First-principles data

We ran r2SCAN on TiSiO4 [Cmmm] (constrained to the SnSiO4 lattice) and found that its calculated bandgap is 1.39 eV.
We ran PBEsol on the (001) surface of CsPO2H2 [Pnma] (11.9 Å film) and found that its calculated bandgap is 4.75 eV.
When LaPo2 [P4/nmm] is calculated with HSE06, the calculated bandgap is 0.00 eV.
When LiMnGaF6 [P321] is calculated with HSE06, the calculated bandgap is 5.43 eV.
We ran HSE06 on SrCaAg2As2 [P-3m1] and found that its calculated bandgap is 0.38 eV.
When VRh3(111) surface [Pm-3m] (t_film = 8.7 Å) is calculated with PBEsol, the calculated bandgap is 0.00 eV.
We ran HSE06 on SrLaMgTaO6 [P21] and found that its calculated bandgap is 5.88 eV.
We ran GAM on PtNb2S6 [C2/m] and found that its calculated bandgap is 0.00 eV.
We ran DD-r²SCANH on BaNdGaO4 [P212121] (remark: 4f levels left out) and found that its calculated bandgap is 6.55 eV.
When epsilon-InSe is calculated with G0W0 with spin-orbit coupling, the calculated bandgap is 1.39 eV. As measured, it has a band gap of 1.31 eV (4 K, near-band-edge photoluminescence peak).
When Nb4MoSe9S [R3m] is calculated with r²SCAN+rVV10, the calculated bandgap is 0.00 eV.
We ran DD-r²SCANH with spin-orbit coupling on BiNbO4 [P3] and found that its calculated bandgap is 4.76 eV. Measurements on BiNbO4 (Pnna) find a band gap of 3.08 eV (powder, diffuse reflectance).
When LaPd2Si [R-3m] (constrained to the LaPd2Ga lattice) is calculated with HISS, the calculated bandgap is 0.00 eV.
We ran r2SCAN on Rb3VO4 [I-42m] (constrained to the K3VO4 lattice) and found that its calculated bandgap is 4.12 eV.
We ran HSE06 on C22H26Cd2N8O18 [P-1] and found that its calculated bandgap is 3.63 eV.
When Ba3Mn2TiO9 [P63/mmc] is calculated with r²SCAN+U, the calculated bandgap is 2.46 eV.